First-principles data

1. spinel cobalt(II,III) oxide: vdW-DF3-opt2 m_spin(Co) 2.08 μ_B [experiment: ordered moment 3.02 μB (normal spinel, for Co)]